Within r²SCAN+DMFT at 600 K with a fixed double counting, Al₃Fe₄Si in I4/mmm (double counting: fixed, bands: r2scan, kelvin: 600) is found to have a magnetic-ion share of the DMFT DOS at the gap edge where that share is smaller (0 if gapless or if a wide band sets the gap) of 0.00 % and an average long-lived magnetic moment of the Fe atoms from DMFT of 0.35 μB.
Within r²SCAN, the (112) surface plane of Fe₂GeNi₈ in C2/m is found to have an electron work function of 4.9 eV.
Within r²SCAN, the (110) surface plane of O₅Pb₂W in C2/m is found to have a H₂O adsorption energy of -0.56 eV.
C₂Hf₂Nb in R-3m was studied in HSE06 (remark: without LO-TO splitting), where its highest phonon wavenumber at q = 0 (without LO–TO splitting) equals 638 cm^-1.
Within r²SCAN, BiNb₄Pb₄Sb₃ in I4mm is found to have a near-Fermi-level density of states (DOS, window half-width ≈ 0.4 eV) of 0.381 states/eV per atom.
Cs₃H₄In₂ in C2/c was studied in r²SCAN+rVV10, where its 5s-projected local density of states at the Fermi level per eV per indium atom equals 0.073, its 5p-projected local density of states at the Fermi level per eV per indium atom equals 0.60 and its 1s-projected local density of states at the Fermi level per eV per hydrogen atom equals 0.009.
Al₂InN₅Sc₂ in R-3m (under 12 GPa pressure) was studied in r²SCAN (remark: without LO-TO splitting), where its highest phonon wavenumber at q = 0 (without LO–TO splitting) equals 774 cm^-1.
AlMoV₂ in P4₂/mmc was studied in PBEsol, where its near-Fermi-level density of states (DOS, window half-width ≈ 0.2 eV) equals 1.456 states/eV per atom.
Within r²SCAN, Rb3AcU2O9 in P-3m1 is found to have a volume of 18 Å^3/atom.
Within r²SCAN, orthorhombic O₅Tb₂Ti (for T = 300 K) is found to have a cubic anharmonic force as a percentage of the harmonic force at classical thermal displacements of 14, a percentage contribution of four-phonon processes to the scattering of heat-carrying phonons of 3 and a coherences' conductivity κC as a percentage of total lattice thermal conductivity of 7.
Ge4SSe2Te in P4/mmm was studied in PBEsol (remark: without LO-TO splitting), where its highest phonon wavenumber at q = 0 (without LO–TO splitting) equals 187 cm^-1.
The (100) surface plane of Pd₂W in Immm (thickness t = 6.9 Å) was studied in r²SCAN+SOC (remark: doubtful: it includes the strain energy of another functional's geometry), where its surface energy γ equals 2.6 J m⁻².
Within r²SCAN with spin–orbit coupling, electrons as charge carriers in Cu₂GaInS₄ in I-4 (remark: The undoped crystal's own electrons and holes change the coefficient by 10 μV/K or more up to 10¹⁸ per cm³ at 900 K, and the second set's often at heavier doping and lower temperature too. Those values hang on the gap, and on giving electrons and holes the same relaxation time. r2SCAN usually makes a gap too narrow. HSE06 gives these bands a gap of 1.67 eV) is found to have a thermopower S with 1e+18 carriers/cm³ at 300 K of -246 μV/K, a thermopower S with 1e+19 carriers/cm³ at 300 K of -92 μV/K and a thermopower S with 1e+20 carriers/cm³ at 300 K of -27 μV/K.
Within r²SCAN with spin–orbit coupling, C₆H₁₄F₄HfN₂O₂ in C2/c is found to have a VB spin splitting of 0.00 meV, a linear-in-k valence-band spin-splitting parameter of 0.00 eV Å, a conduction-electron spin splitting of 0.00 meV and a k-linear conduction-band spin-splitting coefficient of 0.00 eV Å.
Within r²SCAN+rVV10, TeZn in P6₃mc is found to have a shear modulus of elasticity of 25.0 GPa, a Young's modulus (Y) of 64.8 GPa, a Poisson ratio of 0.29, a ρ_calc of 5.70 g cm⁻³, a modulus of hydrostatic compression of 52.2 GPa and a universal anisotropy index (5G_V/GR + KV/KR − 6) of 0.15. In experiments on TeZn (F-43m), the shear modulus is 23.4 GPa, the Poisson's ratio is 0.3 (isotropic average of measured elastic constants), the density is 5.7 g/cm³ (300 K) and the bulk modulus is 50.9 GPa. In experiments on TeZn (zincblende, F-43m), the Young's modulus is 64 GPa (isotropic polycrystal average).
Al₅CuZr₂ in Pbam was studied in r²SCAN, where its average formation energy E_f for a vacancy set equals 1.74 eV.
FeK₃O₃ in C2/m was studied in r²SCAN+U, where its convex hull distance ΔE_hull equals 10 meV atom⁻¹ and its ρ_calc equals 2.94 g cm⁻³.
Au₂P₂Sb in C2/m was studied in r²SCAN, where its volume equals 22 Å^3/atom.
Within r²SCAN+rVV10, F-43m CdSe(110) covered by C2/m Zn₂V₂O₇(021) is found to have an interface separation energy of 0.705 J m⁻², a closest atomic contact across the interface of 2.26 Å and an interface dipole barrier of 0.860 eV.
CMo2 in P-3m1 (-0.75% biaxial strain in the (10-10) plane) was studied in PET-OMAD-S (machine-learned potential), where its lowest ω_opt(Γ) (< 0 if imaginary) equals 173.4 cm^-1.
A vacancy on the Na sublattice in antifluorite Na₂Se was studied in r²SCAN+rVV10 with HSE06 band edges (remark: further charges may be stable), where its number of unpaired spins in charge state 0 equals 1 and its number of unpaired spins in charge state -1 equals 0.00.
Within r²SCAN+U shifted to the HSE06 gap, O₁₂PbU₄ in C2/m is found to have a lowest photon energy with direct absorption coefficient α_dir ≥ 1 μm⁻¹ of 4.12 eV, a computed offset of the absorption onset above the band gap of 1.16 eV, a lowest photon energy with direct absorption coefficient α_dir ≥ 10 μm⁻¹ of 4.42 eV, a direct absorption coefficient at 589 nm of 0.00 per μm and an ideal solar cell efficiency for a 0.5 μm thick absorber with direct absorption only of 0.8 %.
Within r²SCAN+rVV10, I-42d SiO₂(110) covered by Pm-3m LuMg(110) is found to have a closest atomic contact across the interface of 2.01 Å.
pseudobrookite-type O₅Sc₂Ti was studied in rigid-ion Morse (force field), where its lowest ω_opt(Γ) (< 0 if imaginary) equals 105.8 cm^-1.